First-principles data

formula  symmetry  system  measured  functional  volume per atom [A^3/atom]
IrPd3  I4/mmm  -  -  DFT (r2SCAN)  14.6
MgTi3O4  Fm-3m  -  -  r2SCAN+U  12.9
Ni6Fe3S8  R-3m  -  -  DFT (r2SCAN)  15.1
PrAuGe  P63mc  -  -  optPBE-vdW  23.3
C14H16N2NiO6  P21/c  -  -  r2SCAN+rVV10  8.4
NiPdF6  R-3  -  -  r2SCAN+U  11.7
Mg6CdO7  I4/mmm  -  -  DFT-PBEsol  10.1
Ge5C  P21  uniaxial strain ∥ [010]: +4.5%  -  DFT (r2SCAN)  17.4
Sr2ScNbO6  C2/m  -  -  DFT (r2SCAN)  13.2
Te2As2Se  R-3m  -  -  MACE-MPA-0+D3(BJ) (machine-learned potential)  26.4
SrSnO2  Pmmn  -  -  r2SCAN+rVV10  20.5
ordered Sr0.5Ca0.5In2O4  F-43m  -  -  r2SCAN+D3(BJ)-ATM  14.6
NbO2  I41/amd  -  NbO2 (I41/a): volume 11.72 Å³/atom (diffraction)  mBEEF  11.7
Ta2Si  I4/mcm  +0.8% uniaxial strain along [110]  -  vdW-DF3-opt1  16.0
RbNiPO4  R-3  -  -  r2SCAN+U  14.3
C6H8O4  P1  under 1 GPa pressure  C6H8O4 (P1) at ambient pressure: volume 9.21 Å³/atom (293 K, diffraction)  HSE06+D3  8.3
HgAlSiSb3  C2221  -  -  r2SCAN+rVV10  29.6
Ba2V2OSe2F2  I4/mmm  -  -  DFT (r2SCAN)  19.1
BaB2O4  C2/c  -  BaB2O4 (R3c): volume 13.88 Å³/atom (223 K, diffraction)  r2SCAN+rVV10  13.8
Sr2MgWO6  Fm-3m  -  -  DFT (r2SCAN)  12.4
LiNbS3  Amm2  -  -  PET-OMAD-S (machine-learned potential)  22.7
Zn0.75Mn0.25S  F-43m  random substitutional alloy  -  DFT (r2SCAN)  20.1
RbTmZnTe3  Cmcm  -  -  r2SCAN+rVV10  33.1
MgFeP2O7  P-1  -  -  r2SCAN+U  11.6